First-principles data

According to GW (G0W0@r2SCAN), boron nitride (BN) in Fmm2, orthorhombic has a calculated Eg (direct) of 6.75 eV, a Z(VBM) of 0.80 and a QP weight at the CBM of 0.84. In experiments on BN (hexagonal (layered), P63/mmc), the smallest direct gap is 6.42 eV (film, 300 K, photocurrent excitation spectroscopy). At the r2SCAN+rVV10 level, BaAuSbSe₃ in P2₁/m, monoclinic shows a distance between the nearest gold and selenium atoms of 2.71 Å, a distance between the nearest antimony and selenium atoms of 2.77 Å and a distance between the nearest barium and selenium atoms of 3.28 Å. According to PET-OMat-S (machine-learned potential), RbCd₄P₂Bi in R-3m, rhombohedral has a ΔHf of -0.14 eV/atom. According to r2SCAN, LaPt₂GaSi in P4/nmm, tetragonal has a distance between the nearest platinum and silicon atoms of 2.39 Å, a distance between the nearest platinum and gallium atoms of 2.59 Å and a distance between the nearest lanthanum and platinum atoms of 3.23 Å. At the r2SCAN+rVV10 level, C₆H₁₀Cl₂N₂ in C2/c, monoclinic shows a 3p orbital population per Cl atom (occupied states) of 5.7 and a mean energy of the filled chlorine 3p states measured from the valence band edge of -0.84 eV. At the r2SCAN+D4 level, Ge₈SbTe in Cmc2₁, orthorhombic shows a mean atomic volume of 26.0 A^3/atom. According to r2SCAN, YSc₂RhIn₃Ge₂ in Amm2, orthorhombic has an average Bader volume of Y of 16.1 Å3, an average Bader volume of Sc of 12.8 Å3, an average Bader volume of Rh of 23.0 Å3, an average Bader volume of In of 21.6 Å3 and an average Bader volume of Ge of 27.7 Å3. At the r2SCAN level, BaSrCeZrO₆ in P-1, triclinic shows an average Bader volume of Ba of 22.7 Å3, an average Bader volume of Sr of 17.6 Å3, an average Bader volume of Ce of 15.3 Å3, an average Bader volume of Zr of 10.1 Å3 and an average Bader volume of O of 14.9 Å3. According to r2SCAN with HSE06 band edges, a hydrogen-on-oxygen substitution in m-zirconia (site 4e at 0.43 0.17 0.66) has a zero-phonon energy for hole capture at a centre of charge 0 of 4.61 eV, a lattice relaxation energy for hole capture by the 0 charge state of 0.77 eV, an average phonon energy ⟨ħω⟩ for hole trapping at a defect of charge 0 of 72 meV, a HR factor S, lower limit (h⁺ capture, charge state 0) of 10.6, a classical energy barrier for hole capture by multiphonon emission at charge 0 of 4.84 eV and a luminescence peak if a centre of charge 0 captures a hole radiatively of 3.85 eV. At the HSE06 level, CoTi(SO4)3 in Cc shows an optical dielectric constant of 2.97, a RI of 1.72, a linear birefringence of 0.019, a reflectivity below the band gap of 0.071 and an electronic dipole polarizability of 21.9 Å³ per formula unit. According to r2SCAN, Sc₂SnGe in C2/m, monoclinic has a calculated density of 5.47 g/cm3, an energy above the convex hull of competing phases of 38 meV/atom, a cohesive energy of 4.56 eV/atom and a density of states at the Fermi level of 0.45 per eV per atom. According to r2SCAN, Zr₁₀In₃Bi₃ in P-62m, hexagonal has a 4d orbital population per Zr atom (occupied states) of 3.1, an occupied Zr 4d band centre relative to EF of -1.66 eV, a 5s orbital population per In atom (occupied states) of 1.2, an occupied In 5s band centre relative to EF of -6.07 eV, a 5p orbital population per In atom (occupied states) of 2.5 and an occupied In 5p band centre relative to EF of -2.11 eV. According to r2SCAN, Co₂NiPt₃ in Cmmm, orthorhombic has a D(EF) of 0.75 per eV per atom. At the PET-OMAD-S (machine-learned potential) level, a neutral Cu vacancy in HfCu2Al in P63/mmc (32-atom cell, from the pure elements) shows a formation energy of 1.43 eV. According to r2SCAN+rVV10 with HSE06 band edges, SnSb₂Te₄/SnSe₂ bilayer (remark: unreliable, as it has next to no gap; this method failed a lab check: barrier for holes) has a valence band offset of SnSe₂ with respect to SnSb₂Te₄ of -1.327 eV. According to r2SCAN, Ta₄W₃Mn in P4/mmm, tetragonal has a tantalum 5d density of states at the Fermi energy per eV per tantalum atom of 0.31, a tungsten 5d density of states at the Fermi energy per eV per tungsten atom of 0.55 and a manganese 3d density of states at the Fermi energy per eV per manganese atom of 0.42. At the r2SCAN level, MgP₃O₉ in Cc, monoclinic shows a volume magnetization μ0M of 0.071 T. According to r2SCAN+U, Mg₃₀ZnCrO₃₂ in P4/mmm, tetragonal has an E_above_hull of 28 meV/atom and a calculated density of 3.77 g/cm3. At the HSE06 level, W2AlC in P63/mmc shows a mean atomic volume of 13.1 A^3/atom. According to r2SCAN+U+rVV10, NaCu2MnTc4O12 in Immm has a modulus of rigidity of 97 GPa and a Young modulus of 256 GPa. At the r2SCAN level, Pb₂TiGeO₆ in P4mm, tetragonal shows a ΔHf of -2.04 eV/atom. According to r2SCAN, Heusler Co₂FeSi has an ε2^inter(0.5 eV) of 1.5, an ε2^inter(0.75 eV) of 0.49, an ε2^inter(1 eV) of 0.33, an ε2^inter(1.25 eV) of 0.29, an ε2^inter(1.5 eV) of 2.5 and an ε2^inter(2 eV) of 22. At the HSE06 level, the (100) surface of CdAs2 in I4122 (ending in half a plane of Cd over As, from the bulk band edges) shows a surface ionisation energy of 4.65 eV. According to r2SCAN, La2IrGe3 in P6/mmm has a 5d orbital population per La atom (occupied states) of 2.0, an occupied La 5d band centre relative to EF of -2.51 eV, a 4f orbital population per La atom (occupied states) of 0.2, an occupied La 4f band centre relative to EF of -1.68 eV, a 5d orbital population per Ir atom (occupied states) of 8.1 and an occupied Ir 5d band centre relative to EF of -2.53 eV. According to r2SCAN, La3Fe2Si4 in C2/m has an elastic stiffness constant C44 of 41.5 GPa, an elastic stiffness constant C55 of 39.8 GPa, an elastic stiffness constant C66 of 57.8 GPa, an elastic stiffness constant C15 of 9.6 GPa, an elastic stiffness constant C25 of 0.3 GPa and an elastic stiffness constant C35 of 4.1 GPa. According to r2SCAN, Co₈Ni₆Pd₃Cu₁₁ in P4/mmm, tetragonal has a calculated density of 9.55 g/cm3, an energy above the convex hull of competing phases of 32 meV/atom, a cohesive energy of 4.34 eV/atom and a density of states at the Fermi level of 0.53 per eV per atom. At the r2SCAN+rVV10 level, K₂BaCeSe₄ in P2/m, monoclinic shows a distance between the nearest cerium and selenium atoms of 2.83 Å, a distance between the nearest barium and selenium atoms of 3.20 Å and a distance between the nearest potassium and selenium atoms of 3.23 Å. According to r2SCAN with HSE06 band edges, interstitial silver in SrAgP in P6₃/mmc, hexagonal (in the growth that favours it most) (remark: further charges may be stable) has a formation energy for EF in the middle of the band gap of 2.46 eV. According to r2SCAN+rVV10, spinel Dy₂CdS₄ has a ΔHf of -1.95 eV/atom. According to r2SCAN+rVV10 with HSE06 band edges, P-3m1 La2O3(0001) on P63mc ZnS(0001)A [4H polytype] has a valence band offset of La₂O₃ with respect to ZnS of -1.31 eV and a conduction band offset of La₂O₃ with respect to ZnS of 0.53 eV. According to r2SCAN, SrLaC₄ in I4₁/amd, tetragonal has a magnetization M of 0.00 μB/atom. At the r2SCAN level, Zn5Ga7 in C2/m shows a D(EF) of 0.31 per eV per atom.